- Mg3Rh3Ge in R-3m: r2SCAN meta-GGA distance to the convex hull 22 meV per atom, atomisation energy per atom 4.19 eV/atom, DOS at E_F 0.16 per eV per atom, unrenormalised electronic heat capacity coefficient 2.66 mJ/(mol K²), volumetric mass density 6.75 g cm⁻³
- Hf2MnCo3 in R-3m: r2SCAN meta-GGA distance to the convex hull 72 meV per atom, atomisation energy per atom 5.31 eV/atom, DOS at E_F 0.58 per eV per atom, unrenormalised electronic heat capacity coefficient 8.16 mJ/(mol K²), volumetric mass density 11.6 g cm⁻³, formation energy per atom including spin-orbit coupling -0.296 eV/atom
- CoNiGa2 in P4/mmm: r2SCAN meta-GGA distance to the convex hull 35 meV per atom, atomisation energy per atom 4.04 eV/atom, DOS at E_F 0.35 per eV per atom, unrenormalised electronic heat capacity coefficient 3.32 mJ/(mol K²), volumetric mass density 9.02 g cm⁻³
- Sr3Pd2Zn2P4 in P-3m1: r2SCAN meta-GGA distance to the convex hull 1 meV per atom, atomisation energy per atom 3.72 eV/atom, DOS at E_F 0.22 per eV per atom, unrenormalised electronic heat capacity coefficient 5.6 mJ/(mol K²), volumetric mass density 5.16 g cm⁻³
- CaMnCoAs2 in Cm: r2SCAN meta-GGA distance to the convex hull 85 meV per atom, atomisation energy per atom 3.83 eV/atom, DOS at E_F 0.32 per eV per atom, unrenormalised electronic heat capacity coefficient 3.80 mJ/(mol K²), volumetric mass density 5.02 g cm⁻³
- MnCuGaAl in Pmmm: r2SCAN meta-GGA distance to the convex hull 18 meV per atom, atomisation energy per atom 3.61 eV/atom, DOS at E_F 0.34 per eV per atom, unrenormalised electronic heat capacity coefficient 3.16 mJ/(mol K²), volumetric mass density 6.68 g cm⁻³
- Ba2Pd4In3Sn in P-4m2: r2SCAN meta-GGA distance to the convex hull 23 meV per atom, atomisation energy per atom 3.79 eV/atom, DOS at E_F 0.51 per eV per atom, unrenormalised electronic heat capacity coefficient 12.0 mJ/(mol K²), volumetric mass density 7.83 g cm⁻³, formation energy per atom including spin-orbit coupling -0.692 eV/atom
- Sc4Rh2AuIn in R-3m: r2SCAN meta-GGA distance to the convex hull 101 meV per atom, atomisation energy per atom 4.90 eV/atom, DOS at E_F 0.67 per eV per atom, unrenormalised electronic heat capacity coefficient 12.56 mJ/(mol K²), volumetric mass density 7.74 g cm⁻³, formation energy per atom including spin-orbit coupling -0.805 eV/atom
- Mg2Pd3Cu in P4/mmm: r2SCAN meta-GGA distance to the convex hull 13 meV per atom, atomisation energy per atom 3.82 eV/atom, DOS at E_F 0.29 per eV per atom, unrenormalised electronic heat capacity coefficient 4.08 mJ/(mol K²), volumetric mass density 8.10 g cm⁻³
- ZrCu6Al6 in Immm: r2SCAN meta-GGA distance to the convex hull 0.0 meV per atom, atomisation energy per atom 4.27 eV/atom, DOS at E_F 0.33 per eV per atom, unrenormalised electronic heat capacity coefficient 10.1 mJ/(mol K²), volumetric mass density 5.86 g cm⁻³
- SrCoIrB2 in I-4m2: r2SCAN meta-GGA distance to the convex hull 39 meV per atom, atomisation energy per atom 5.67 eV/atom, DOS at E_F 0.17 per eV per atom, unrenormalised electronic heat capacity coefficient 2.05 mJ/(mol K²), volumetric mass density 7.94 g cm⁻³, formation energy per atom including spin-orbit coupling -0.464 eV/atom
- La2CuAl in Imm2: r2SCAN meta-GGA distance to the convex hull 46 meV per atom, atomisation energy per atom 4.10 eV/atom, DOS at E_F 0.82 per eV per atom, unrenormalised electronic heat capacity coefficient 7.72 mJ/(mol K²), volumetric mass density 6.19 g cm⁻³
- Ba2Sc2Sb2S in I4/mmm: r2SCAN+rVV10 distance to the convex hull 49 meV per atom, atomisation energy per atom 4.53 eV/atom, DOS at E_F 0.94 per eV per atom, unrenormalised electronic heat capacity coefficient 15.54 mJ/(mol K²), volumetric mass density 5.03 g cm⁻³, formation energy per atom including spin-orbit coupling -1.451 eV/atom
- Na3Sc2ZrS6 in C2/m: r2SCAN meta-GGA distance to the convex hull 17 meV per atom, atomisation energy per atom 4.81 eV/atom, DOS at E_F 0.37 per eV per atom, unrenormalised electronic heat capacity coefficient 10.3 mJ/(mol K²), volumetric mass density 3.06 g cm⁻³
- Ta5Al3B in P63/mcm: r2SCAN meta-GGA distance to the convex hull 0.0 meV per atom, atomisation energy per atom 6.75 eV/atom, DOS at E_F 0.24 per eV per atom, unrenormalised electronic heat capacity coefficient 5.04 mJ/(mol K²), volumetric mass density 11.8 g cm⁻³, formation energy per atom including spin-orbit coupling -0.455 eV/atom
- ScTaB4 in Immm: r2SCAN meta-GGA distance to the convex hull 0.0 meV per atom, atomisation energy per atom 7.07 eV/atom, DOS at E_F 0.11 per eV per atom, unrenormalised electronic heat capacity coefficient 1.62 mJ/(mol K²), volumetric mass density 7.96 g cm⁻³, formation energy per atom including spin-orbit coupling -0.946 eV/atom
- BaMgAl3 in I-4m2: r2SCAN meta-GGA distance to the convex hull 7 meV per atom, atomisation energy per atom 3.13 eV/atom, DOS at E_F 0.35 per eV per atom, unrenormalised electronic heat capacity coefficient 4.15 mJ/(mol K²), volumetric mass density 3.20 g cm⁻³
- Mg2AgIn8 in P4/mmm: r2SCAN meta-GGA distance to the convex hull 37 meV per atom, atomisation energy per atom 2.36 eV/atom, DOS at E_F 0.40 per eV per atom, unrenormalised electronic heat capacity coefficient 10.2 mJ/(mol K²), volumetric mass density 6.65 g cm⁻³
- Ba8Ni2Ag in C2/m: r2SCAN meta-GGA distance to the convex hull 93 meV per atom, atomisation energy per atom 2.55 eV/atom, DOS at E_F 0.68 per eV per atom, unrenormalised electronic heat capacity coefficient 17.6 mJ/(mol K²), volumetric mass density 4.06 g cm⁻³
- Y2Ni7 in P6_3/mmc: r2SCAN meta-GGA distance to the convex hull 0.0 meV per atom, atomisation energy per atom 4.87 eV/atom, DOS at E_F 0.82 per eV per atom, unrenormalised electronic heat capacity coefficient 17.37 mJ/(mol K²), volumetric mass density 7.86 g cm⁻³; vs experiment: Y2Ni7 (R-3m): Sommerfeld coefficient 52.29 mJ/(mol K²) (at low temperatures, by calorimetry, on a polycrystal)
- Hf6RhTe2 in P-62m: r2SCAN meta-GGA distance to the convex hull 24 meV per atom, atomisation energy per atom 5.93 eV/atom, DOS at E_F 0.50 per eV per atom, unrenormalised electronic heat capacity coefficient 10.53 mJ/(mol K²), volumetric mass density 12.62 g cm⁻³, formation energy per atom including spin-orbit coupling -0.574 eV/atom
- Y2Rh5Sb2 in P4/mmm: r2SCAN meta-GGA distance to the convex hull 173 meV per atom, atomisation energy per atom 5.11 eV/atom, DOS at E_F 0.70 per eV per atom, unrenormalised electronic heat capacity coefficient 14.76 mJ/(mol K²), volumetric mass density 9.07 g cm⁻³, formation energy per atom including spin-orbit coupling -0.606 eV/atom
- Hf2V3Ir in R-3m: r2SCAN meta-GGA distance to the convex hull 0.0 meV per atom, atomisation energy per atom 6.16 eV/atom, DOS at E_F 0.40 per eV per atom, unrenormalised electronic heat capacity coefficient 5.70 mJ/(mol K²), volumetric mass density 12.04 g cm⁻³, formation energy per atom including spin-orbit coupling -0.530 eV/atom
- Sb2F13 in P-1: r2SCAN+rVV10 distance to the convex hull 50 meV per atom, atomisation energy per atom 3.06 eV/atom, DOS at E_F 0.52 per eV per atom, unrenormalised electronic heat capacity coefficient 18.4 mJ/(mol K²), volumetric mass density 3.94 g cm⁻³, formation energy per atom including spin-orbit coupling -1.913 eV/atom